Pb3O4 (space group Pbam) by DFT-HSE06 → calculated E_gap 1.87 eV [measured: Pb3O4 (red lead, P42/mbc): band gap = 2.14 eV]
Al7P2As3Sb2 (space group R3m), under biaxial strain of +3% in the (10-10) plane, other dimensions fixed by PBE0-1/3 → calculated E_gap 2.01 eV
1T-TaSe2 (space group P-3m1), under uniaxial strain of -2% in the [1-100] direction by rev-vdW-DF2 → calculated E_gap 0.00 eV [measured: unstrained TaSe2 (phase not stated): band gap = 0 eV (a metal, no gap)]
PbSe (space group Cmcm) by DFT-HSE06 → calculated E_gap 1.33 eV [measured: PbSe (Fm-3m): band gap = 0.26 eV (295 K, optical absorption edge)]
SrCa2As2 (space group P-3m1) by GLLB-SC → calculated E_gap 3.18 eV
ordered Ta2Ge0.5Si0.5 (space group I422) by DFT-PBEsol → calculated E_gap 0.00 eV
VMo3 (space group Immm), (010) facet, slab thickness = 4.4 Å by r2SCAN+SOC → calculated E_gap 0.00 eV
C13H16O (space group Cc) by DFT-HSE06 → calculated E_gap 5.02 eV
Cs2Sc2PaSe6 (space group C2/m) by r2SCAN+rVV10 → calculated E_gap 0.43 eV
ZnAl2Se4 (space group I-4) by MS1 → calculated E_gap 2.86 eV [measured: band gap = 3.52 eV (13 K, optical energy gap)]
CuPdS2 (space group Pmna) by DFT-HSE06 → calculated E_gap 0.00 eV
Cs2KRhH6 (space group Fm-3m) by DFT-PBEsol → calculated E_gap 2.56 eV
Ti4IrAg (space group P4/mmm), at 8 GPa by DFT-HSE06 → calculated E_gap 0.00 eV
Ac4Cu4O4SeS3 (space group I4mm) by DFT-HSE06 → calculated E_gap 2.69 eV
C2H6NaO3PSe (space group P2_1/c) by DFT-HSE06 → calculated E_gap 5.16 eV
Cs2AgYCl6 (space group Fm-3m) by DFT-HSE06 → calculated E_gap 5.41 eV